Computed values

At the r2SCAN meta-GGA level, Hf3TaSi4As4 (space group P4mm) shows an elastic shear modulus of 93 GPa and a modulus of elasticity in tension of 229 GPa. At the r2SCAN meta-GGA level, tetragonal Au₂Ti₃ (space group I4/mmm) shows an elastic shear modulus of 54.4 GPa, a modulus of elasticity in tension of 144 GPa, a Poisson ratio of 0.33, a D_calc of 10.4 g cm⁻³, a bulk modulus of 140 GPa and an elastic anisotropy index Aᵁ of 1.3. At the r2SCAN meta-GGA level, monoclinic Al₃Sc₂Ge₂ (space group C2/m) shows an elastic shear modulus of 65.5 GPa, a modulus of elasticity in tension of 159 GPa, a Poisson ratio of 0.22, a D_calc of 4.26 g cm⁻³, a bulk modulus of 93.5 GPa and an elastic anisotropy index Aᵁ of 0.15. At the r2SCAN meta-GGA level, MoCo2 (space group Cmcm) shows an elastic shear modulus of 96 GPa. At the r²SCAN+U level, monoclinic VZrSi₂O₇ (space group C2) shows an elastic shear modulus of 73.6 GPa, a modulus of elasticity in tension of 191 GPa, a Poisson ratio of 0.30, a D_calc of 3.99 g cm⁻³, a bulk modulus of 156 GPa and an elastic anisotropy index Aᵁ of 0.77. According to r²SCAN+rVV10, tetragonal La₂MgCBi (space group P4/mmm) has an elastic shear modulus of 45.4 GPa, a modulus of elasticity in tension of 112 GPa, a Poisson ratio of 0.23, a D_calc of 6.90 g cm⁻³, a bulk modulus of 70.4 GPa and an elastic anisotropy index Aᵁ of 0.30. According to r2SCAN meta-GGA, tetragonal RuNiSc₄ (space group P4/mmm) has an elastic shear modulus of 43.0 GPa, a modulus of elasticity in tension of 110 GPa, a Poisson ratio of 0.28, a D_calc of 4.80 g cm⁻³, a bulk modulus of 79.3 GPa and an elastic anisotropy index Aᵁ of 0.51. At the r2SCAN meta-GGA level, Zr8C4O3 (space group C2/m) shows an elastic shear modulus of 125 GPa, a modulus of elasticity in tension of 310 GPa, a Poisson ratio of 0.24, a D_calc of 6.80 g cm⁻³, a bulk modulus of 201 GPa and an elastic anisotropy index Aᵁ of 0.06. According to r2SCAN meta-GGA, rhombohedral NbScC₂ (space group R-3m) has an elastic shear modulus of 175 GPa and a modulus of elasticity in tension of 421 GPa. At the r2SCAN meta-GGA level, orthorhombic FeNbZr (space group Amm2) shows an elastic shear modulus of 43.7 GPa, a modulus of elasticity in tension of 118 GPa, a Poisson ratio of 0.35, a D_calc of 7.57 g cm⁻³, a bulk modulus of 131 GPa and an elastic anisotropy index Aᵁ of 0.19. At the r2SCAN meta-GGA level, cubic Ni₂Ta₄C (space group Fd-3m) shows an elastic shear modulus of 115 GPa, a modulus of elasticity in tension of 298 GPa, a Poisson ratio of 0.30, a D_calc of 14.5 g cm⁻³, a bulk modulus of 244 GPa and an elastic anisotropy index Aᵁ of 0.01. According to r2SCAN meta-GGA, rhombohedral Sc₂TeSe (space group R-3m) has an elastic shear modulus of 36.7 GPa, a modulus of elasticity in tension of 94.9 GPa, a Poisson ratio of 0.29, a D_calc of 5.39 g cm⁻³, a bulk modulus of 76.5 GPa and an elastic anisotropy index Aᵁ of 2.2. At the r2SCAN meta-GGA level, monoclinic V₂BaO₆ (space group P2₁/c) shows an elastic shear modulus of 38.8 GPa, a modulus of elasticity in tension of 98.6 GPa, a Poisson ratio of 0.27, a D_calc of 4.64 g cm⁻³, a bulk modulus of 63.3 GPa and an elastic anisotropy index Aᵁ of 2.4. Measurements on V2BaO6 (C222) find a bulk modulus of 50 GPa (powder X-ray diffraction in a diamond anvil cell below 4 GPa). At the r2SCAN meta-GGA level, Ca2YZn2 (space group P4/mbm) shows an elastic shear modulus of 20.9 GPa, a modulus of elasticity in tension of 53.0 GPa, a Poisson ratio of 0.27, a D_calc of 3.64 g cm⁻³, a bulk modulus of 37.9 GPa and an elastic anisotropy index Aᵁ of 0.51. According to r2SCAN meta-GGA, tetragonal GaIrRhTi (space group I-4m2) has an elastic shear modulus of 108 GPa, a modulus of elasticity in tension of 281 GPa, a Poisson ratio of 0.30, a D_calc of 12.1 g cm⁻³, a bulk modulus of 235 GPa and an elastic anisotropy index Aᵁ of 0.35. At the r²SCAN+D4 level, trigonal V₂C (space group P-3m1) shows an elastic shear modulus of 97 GPa and a modulus of elasticity in tension of 257 GPa. At the r²SCAN+rVV10 level, CaBi2O(BO3)2 (space group Pnma) shows an elastic shear modulus of 33.7 GPa, a modulus of elasticity in tension of 85.5 GPa, a Poisson ratio of 0.27, a D_calc of 6.55 g cm⁻³, a bulk modulus of 59.9 GPa and an elastic anisotropy index Aᵁ of 0.90. According to r2SCAN meta-GGA, Ca2MgNi2 (space group Immm) has an elastic shear modulus of 26.4 GPa, a modulus of elasticity in tension of 67.4 GPa, a Poisson ratio of 0.28, a D_calc of 3.53 g cm⁻³, a bulk modulus of 50.0 GPa and an elastic anisotropy index Aᵁ of 0.42. At the r2SCAN meta-GGA level, Sr2AgSi3 (space group Fmmm) shows an elastic shear modulus of 47.4 GPa, a modulus of elasticity in tension of 113 GPa, a Poisson ratio of 0.20, a D_calc of 4.25 g cm⁻³, a bulk modulus of 59.9 GPa and an elastic anisotropy index Aᵁ of 0.50. According to r2SCAN meta-GGA, Bi2Mo3O10(TeO3)2 (space group C2/c) has an elastic shear modulus of 34.4 GPa, a modulus of elasticity in tension of 84.3 GPa, a Poisson ratio of 0.23, a D_calc of 6.31 g cm⁻³, a bulk modulus of 50.2 GPa and an elastic anisotropy index Aᵁ of 0.35. At the r2SCAN meta-GGA level, tetragonal Pd₂LaLi₄ (space group P4₂/mnm) shows an elastic shear modulus of 10 GPa and a modulus of elasticity in tension of 28 GPa. At the r2SCAN meta-GGA level, hexagonal Bi₃Au₂ (space group P6₃/mmc) shows an elastic shear modulus of 8 GPa and a modulus of elasticity in tension of 24 GPa. According to r2SCAN meta-GGA, cubic Ru₁₂La₁₁C₁₈ (space group I-43m) has an elastic shear modulus of 62.8 GPa, a modulus of elasticity in tension of 165 GPa, a Poisson ratio of 0.31, a D_calc of 7.43 g cm⁻³, a bulk modulus of 147 GPa and an elastic anisotropy index Aᵁ of 0.01. At the r2SCAN meta-GGA level, BaCu2ZrS4 (space group I222) shows an elastic shear modulus of 11.8 GPa, a modulus of elasticity in tension of 31.8 GPa, a Poisson ratio of 0.34, a D_calc of 4.16 g cm⁻³, a bulk modulus of 32.2 GPa and an elastic anisotropy index Aᵁ of 3.6. According to r2SCAN meta-GGA, trigonal Zn₃ZrSc₂ (space group P-3m1) has an elastic shear modulus of 47.4 GPa, a modulus of elasticity in tension of 121 GPa, a Poisson ratio of 0.28, a D_calc of 5.67 g cm⁻³, a bulk modulus of 90.6 GPa and an elastic anisotropy index Aᵁ of 2.3. At the r²SCAN+rVV10 level, LiErS2 (space group R-3m) shows an elastic shear modulus of 36 GPa and a modulus of elasticity in tension of 89 GPa. At the r2SCAN meta-GGA level, cubic elpasolite HoNaRb₂F₆ shows an elastic shear modulus of 23.5 GPa, a modulus of elasticity in tension of 59.4 GPa, a Poisson ratio of 0.26, a D_calc of 4.60 g cm⁻³, a bulk modulus of 41.7 GPa and an elastic anisotropy index Aᵁ of 0.27. At the r2SCAN meta-GGA level, hexagonal ZnNi₆Sb (space group P-6m2) shows an elastic shear modulus of 75.7 GPa, a modulus of elasticity in tension of 200 GPa, a Poisson ratio of 0.32, a D_calc of 9.49 g cm⁻³, a bulk modulus of 188 GPa and an elastic anisotropy index Aᵁ of 0.21. At the r2SCAN meta-GGA level, BaLu2Te4 (space group Pnma) shows an elastic shear modulus of 25 GPa and a modulus of elasticity in tension of 62.2 GPa. According to r²SCAN+rVV10, monoclinic C₆H₁₀CdCl₄N₂ (space group P2₁/c) has an elastic shear modulus of 8.2 GPa, a modulus of elasticity in tension of 22.1 GPa, a Poisson ratio of 0.35, a D_calc of 2.19 g cm⁻³, a bulk modulus of 24.4 GPa and an elastic anisotropy index Aᵁ of 0.75. At the r2SCAN meta-GGA level, monoclinic PtFe₃As₈ (space group P2/m) shows an elastic shear modulus of 79.3 GPa, a modulus of elasticity in tension of 192 GPa, a Poisson ratio of 0.21, a D_calc of 8.09 g cm⁻³, a bulk modulus of 94.4 GPa and an elastic anisotropy index Aᵁ of 2.8. According to r²SCAN+rVV10, monoclinic Ba₂(H₂PO₃)₂(C₂O₄) (space group C2/c) has an elastic shear modulus of 21.2 GPa, a modulus of elasticity in tension of 56.1 GPa, a Poisson ratio of 0.32, a D_calc of 3.57 g cm⁻³, a bulk modulus of 51.4 GPa and an elastic anisotropy index Aᵁ of 0.68.